First-principles data

When CaSnPbTe$_{3}$ (Imm2, #44) is calculated with r²SCAN, the V/N is 33.5 Å³/atom.
When TiTaNi$_{6}$ (I4/mmm, #139) (spin polarisation off) is calculated with r²SCAN, the V/N is 11.7 Å³/atom.
When Ta$_{8}$CoNi$_{3}$Al$_{12}$ (R$\bar{3}$m, #166) is calculated with PBEsol, the V/N is 14.5 Å³/atom.
When Sr3CuIn3 (C2/m) is calculated with r²SCAN, the V/N is 31.1 Å³/atom.
When Pt$_{4}$SiGe$_{3}$ (Pm, #6) is calculated with r²SCAN, the V/N is 16.1 Å³/atom.
We ran r²SCAN on CaNiIn (Pnma, #62) and found that its V/N is 20.9 Å³/atom.
When LaAlTeSe (Pm, #6) (m/n superlattice, m = 3, n = 3) is calculated with r²SCAN, the V/N is 27.5 Å³/atom.
When Tl$_{2}$CuPdF$_{6}$ (I4/mmm, #139) is calculated with r²SCAN, the V/N is 14.9 Å³/atom.
We ran r²SCAN+rVV10 on SrO$_{3}$ (Aea2, #41) and found that its V/N is 14.0 Å³/atom.
When PtAgZn$_{6}$ (P$\bar{6}$m2, #187) is calculated with r²SCAN, the V/N is 14.3 Å³/atom.
We ran r²SCAN+rVV10 on FeGa2Te5 (P21/c) and found that its V/N is 29.9 Å³/atom.
We ran r²SCAN+rVV10 on K2PbI4 (Cmmm) and found that its V/N is 46.9 Å³/atom.
When white tin (Sn) is calculated with r²SCAN-L, the V/N is 28.1 Å³/atom. Experimentally, Sn (I41/amd) has a volume of 27.05 Å³/atom (diffraction).
When TaNb$_{2}$Ru$_{8}$Co (Cm, #8) is calculated with r²SCAN, the V/N is 14.3 Å³/atom.
When demicheleite-(Cl) (BiSCl) (Pnma, #62) is calculated with PBE+D3, the V/N is 25.3 Å³/atom. In the lab, it shows a volume of 25.79 Å³/atom (diffraction).
When NbRuFeIn (F$\bar{4}$3m, #216) (biaxially strained by +3% in the (001) plane) is calculated with LAK, the V/N is 16.4 Å³/atom.